Experimental results

composition & method & conventional cell volume \\
\hline
GdMnSi (PbFCl type, P4/nmm, 6 atoms per cell) & experiment & 115.4 Å³, or 19.24 Å³ per atom \\
C (graphite, hP4, P63/mmc, 4 atoms per cell, 298 K) & experiment & 35.2 Å³, or 8.80 Å³ per atom \\
Ca3Ge2P4 (P21/c, Z = 4, diffraction) & experiment & 813.5 Å³, or 22.60 Å³ per atom \\
CaSi2 (α-ThSi2 type, I41/amd, 12 atoms per cell, high-pressure high-temperature synthesised form, X-ray diffraction) & experiment & 248 Å³, or 20.67 Å³ per atom \\
CdH4CSeN (Pbca, 64 atoms per cell, diffraction) & experiment & 806.2 Å³, or 12.60 Å³ per atom \\
Ag2SO4(NH3)4 (P-421c, Z = 2, single crystal, 298 K) & experiment & 455.9 Å³, or 9.91 Å³ per atom \\
Cs2Hg3I8 (Cm, Z = 2, 294 K, diffraction) & experiment & 1176 Å³, or 45.23 Å³ per atom \\
Sr2CoO2Cu2S2 (I4/mmm, 18 atoms per cell, 298 K, time-of-flight neutron powder diffraction) & experiment & 282.2 Å³, or 15.68 Å³ per atom \\
Ga3Ni3Zn (Ga4Ni3 type, Ia-3d, 112 atoms per cell, X-ray diffraction) & experiment & 1493 Å³, or 13.33 Å³ per atom \\
TaB2 (C32, P6/mmm, Z = 1) & experiment & 27.12 Å³, or 9.04 Å³ per atom \\
VPt3 (I4/mmm, 8 atoms per cell, diffraction) & experiment & 116.6 Å³, or 14.58 Å³ per atom \\
V3Ni (Cr3Si type, Pm-3n, 8 atoms per cell) & experiment & 103.8 Å³, or 12.98 Å³ per atom \\
Co3O4 (Fd-3m, Z = 8, powder XRD) & experiment & 528.5 Å³, or 9.44 Å³ per atom \\
CuCrO2 (mcconnellite, R-3m, hexagonal axes, 12 atoms per cell) & experiment & 128.2 Å³, or 10.68 Å³ per atom \\
La3AlN (Pm-3m, Z = 1, X-ray diffraction) & experiment & 131.9 Å³, or 26.38 Å³ per atom \\
CuAlSe2 (chalcopyrite, I-42d, Z = 4) & experiment & 344.7 Å³, or 21.55 Å³ per atom \\
UB4 (UB4 type, P4/mbm, 20 atoms per cell, X-ray diffraction) & experiment & 199.2 Å³, or 9.96 Å³ per atom \\
C8H4N4O2Pb (C2221, Z = 4, 296 K, diffraction) & experiment & 926 Å³, or 12.18 Å³ per atom \\
Sr3Pr2B4O12 (Pna21, Z = 4, diffraction) & experiment & 1068 Å³, or 12.72 Å³ per atom \\
Sc5Si3 (Mn5Si3 type, P63/mcm, Z = 2) & experiment & 311 Å³, or 19.44 Å³ per atom \\
U2BiN2 (I4/mmm, 10 atoms per cell, diffraction) & experiment & 193.7 Å³, or 19.37 Å³ per atom \\
TaO2 (I41/a, 96 atoms per cell, diffraction) & experiment & 1086 Å³, or 11.31 Å³ per atom \\
OsC4ClO4 (P212121, Z = 8, diffraction) & experiment & 1481 Å³, or 18.51 Å³ per atom \\
C7H3KO9Tb (P-1, 42 atoms per cell, 293 K, diffraction) & experiment & 499.9 Å³, or 11.90 Å³ per atom \\